{"compound": "WO3", "space_group": "P4/nmm", "observed": "volume = 13.83 Å³/atom (diffraction)", "method": "r²SCAN+rVV10", "average volume per atom [Å³ per atom]": 13.8}